Simulation summary

PET-MAD-S 1.6 (machine-learned potential) gives LiHg2TlSe2S2 [C2] a polycrystalline shear wave velocity of 1.490 km/s and a Debye temperature (elastic) of 166.6 K.

MVS predicts that intermetallic NbMoPt6 [P4/mmm] has a near-Fermi-level density of states (DOS, window half-width ≈ 0.2 eV) of 0.657 states/eV per atom, an electron spin polarization in an energy window around E_F of 74.67 % and a largest single-site spin moment (m_max) of 2.107 Bohr magnetons.

r2SCAN predicts that CoInCr4Se8 [F-43m] has a calculated VBM–CBM gap of 0.00 eV.

r2SCAN with spin–orbit coupling predicts that free carriers (electrons) in SnF4 (tin fluoride) [I4/mmm] has a Seebeck coefficient at 600 K and a carrier concentration of 1e+18 cm⁻³ of -512 uV/K, a Seebeck coefficient at 600 K and a carrier concentration of 1e+19 cm⁻³ of -316 uV/K and a Seebeck coefficient at 600 K and a carrier concentration of 1e+20 cm⁻³ of -138 uV/K.

r2SCAN gives CaTi2SnO6 (calcium titanium tin oxide) [Amm2] (at T = 600 K) an a-axis κ_ph within one 100 nm crystallite of 3.4 W/m·K, a lattice thermal conductivity along the b axis within a single 100 nm grain of 2.8 W/m·K and a lattice thermal conductivity along the c axis within a single 100 nm grain of 1.8 W/m·K.

r2SCAN predicts that a neutral Ge vacancy in Na2MgGeO4 [I-4] has a net magnetic moment of the vacancy supercell relative to the pristine supercell of 0.00 Bohr magnetons.

r2SCAN gives Zn2SiO4-III a cell volume per atom of 12.4 Å³ per atom. As measured, Zn2SiO4 (R-3) has a volume of 12.46 Å³/atom (diffraction).

r2SCAN predicts that intermetallic Ca2Zn6Ga [P-3m1] has a real part of the dielectric function at 633 nm of -19 and an imaginary permittivity ε″ at 633 nm of 16.

r2SCAN+rVV10 predicts that CsKSiOSe2 [P-1] has a shortest Si–O distance of 1.71 angstrom, a shortest Si–Se distance of 2.21 angstrom, a shortest K–O distance of 2.63 angstrom and a shortest Cs–O distance of 3.18 angstrom.

r2SCAN gives intermetallic CaAg2Sn [Fm-3m] (remark: metallic, and in good metals electrons carry most of the heat) a B/G of 3.32, a compressional wave velocity of 3.53 km/s, a v_t of 1.64 km/s, an average sound velocity of 1.84 km/s, a T_D of 197 K and a minimum lattice thermal conductivity of 0.49 W/m·K.

r2SCAN with spin–orbit coupling predicts that free carriers (electrons) in marcasite-type RuSb2 (remark: The undoped crystal's own electrons and holes change the coefficient by 10 μV/K or more up to 10¹⁹ per cm³ at 300 K, up to 10²⁰ at 600 K and up to 10²⁰ at 900 K, and the second set's often at heavier doping and lower temperature too. Those values, of which some even have their sign reversed, hang on the gap, and on giving electrons and holes the same relaxation time. HSE06 gives these bands a gap of 0.52 eV) has a maximum power factor divided by relaxation time at 300 K of 8.8 ×10¹⁰ W/(m K² s), a maximum power factor divided by relaxation time at 600 K of 25 ×10¹⁰ W/(m K² s) and a maximum power factor divided by relaxation time at 900 K of 49 ×10¹⁰ W/(m K² s).

r2SCAN+U gives the (110) facet of Fe2(SeO3)2(SeO4) [P-1] (on: cation) an adsorption energy for H2O bound to a cationic metal or metalloid centre of -0.71 eV, an adsorption energy for NH3 bound to a cationic metal or metalloid centre of -1.04 eV and an adsorption energy difference (H2O minus NH3) at a metal or metalloid cation site of 0.34 eV.

r2SCAN predicts that the Nb 3d core level of Nb2P4O15 [P21] (reference: niobium, in space group 229) has a binding energy E_B (E_VBM = 0) of 204.88 eV, a core-electron binding energy shift (ΔCEBE) of 2.58 eV, an initial-state CLS of 0.03 eV and a core-hole screening contribution to the binding energy shift of 2.55 eV.

HISS predicts that AgAuSe2 (silver gold selenide) [C2/m] (remark: doubtful: it relaxed to a cell whose proportions differ from the given one's by over 8%) has a lowest zone-center optical phonon frequency (negative if imaginary) of 40.79 cm⁻¹.

r2SCAN with HSE06 band edges predicts that a W-on-Zn antisite in Zn2WO4 (zinc tungsten oxide) [C2/c] (at the defect's most favorable μ limit) has a formation energy (charge +1, Fermi level at VBM) of 2.29 eV, a formation energy (charge 0, Fermi level at VBM) of 2.85 eV, a formation energy (charge -2, Fermi level at VBM) of 6.02 eV and a formation energy (charge -3, Fermi level at VBM) of 7.54 eV.

Eliashberg theory (on r2SCAN's linear response, with PBEsol's spin-orbit correction) gives intermetallic ZrTaOs [Imma] an electronic heat capacity coefficient calculated with r2SCAN, after any correction for spin-orbit interaction of 6.92 mJ/(mol K²), an anisotropic Eliashberg T_c (r2SCAN, with any spin-orbit correction) of 0.7 K, an electron-phonon coupling parameter λ_el-ph of 0.44, an isotropic Migdal–Eliashberg critical temperature of 0.6 K, a r2SCAN London penetration depth λ_L in the clean limit, including any SOC correction of 65 nm and a clean-limit coherence length (r2SCAN, with any SOC correction) of 585 nm.

rVV10 gives a neutral vacancy on the Se sublattice (3-fold site) in Sb3Se4 [R-3m] (Se-rich environment, 49 atoms per supercell) a formation energy of 1.14 eV.

r2SCAN gives intermetallic CoPtCu [Pmmn] a largest on-site spin moment (sphere-integrated) of 2.16 Bohr magnetons.

HSE06 predicts that KNH2SO3 (010) [Pbcm] (top layer 2 O, then 2 H, from the bulk band edges) has a surface electron affinity (EA) of 1.14 eV.

r2SCAN gives Sc3PdGa2AlGe2 [Amm2] a Ge 4p contribution to N(E_F) in states per eV per Ge atom of 0.13.

r2SCAN predicts that intermetallic Ca4Pt2Zn3 [C2/m] has an absorption cross section per unit volume of a small sphere in water from 400 to 700 nm of 34 μm²/μm³ and an absorption cross section per unit volume of a small sphere in water from 700 to 1350 nm of 5.9 μm²/μm³.

r2SCAN predicts that Li2AuBr [Fm-3m] has a lowest zone-center optical phonon frequency (negative if imaginary) of 18.23 cm⁻¹.

LDA predicts that CsAuC2 (cesium gold carbide) [P42/mmc] has a one-third of the trace of the high-frequency dielectric tensor of 3.833, a directionally averaged long-wavelength refractive index of 1.958 and a Δn (n_e − n_o) of -0.416.

r2SCAN predicts that Sc2MoGe2 [P4/mbm] (no spin) has a modulus of rigidity of 80.9 GPa and a Young's modulus of 200 GPa.

r2SCAN predicts that SrCa4P8 [C2/m] has a C46 of 8.8 GPa.

r2SCAN predicts that the (101) facet of MgP2 (magnesium phosphide) [P43212] (top layer Mg (out of MgP), then P (out of MgP) and P, from the bulk band edges) has a surface ionization potential of 5.15 eV.

Boltzmann equation in PET-MAD, on a structure that the potential relaxed and DFT didn't gives Ge2SiSb3 [C2/m] (temperature: 300) an average lattice thermal conductivity at 300 K from the Boltzmann transport equation with a machine-learned potential of 10.20 W/m·K, a phonon thermal conductivity in the direction of highest conductivity at 300 K from Boltzmann transport calculations with an ML potential of 21.59 W/m·K, a κ_L along the lowest-κ direction at 300 K (MLIP, BTE) of 0.82 W/m·K, a κ_L,max/κ_L,min at 300 K (MLIP, BTE) of 26.23, a κ_L,avg (300 K, isotopically pure, BTE, MLIP) of 10.50 W/m·K and an average phonon broadening relative to mode frequency at 300 K from the BTE with a machine-learning force field of 0.60 %.

r2SCAN predicts that EuCu4Al8 [I4/mmm] has a ⟨q_Bader⟩(Eu) of 1.10 e, a ⟨q_Bader⟩(Cu) of -1.38 e and a ⟨q_Bader⟩(Al) of 0.55 e.

r2SCAN+rVV10 with HSE06 band edges predicts that F-43m AlP(111)A on F-43m GaAs(111)B, fit 3 (remark: not checked against measurements) has a valence band discontinuity ΔE_v (positive if higher in the film) of -1.34 eV.

r2SCAN gives intermetallic Ni2Au3CuSn6 [P-31c] (external pressure of 4 GPa) a cell volume per atom of 19.2 Å³ per atom.

rVV10 gives InPbCrF6 (indium lead chromium fluoride) [P3] (remark: without LO-TO splitting) a highest-frequency Γ mode without LO–TO splitting of 487 cm⁻¹.

r2SCAN+rVV10 predicts that P42/m PdS(101) on F-43m CdTe(110) has an interfacial work of separation of 1.05 J/m², a shortest interatomic distance across the interface of 2.53 angstrom and an interfacial dipole energy of 0.35 eV.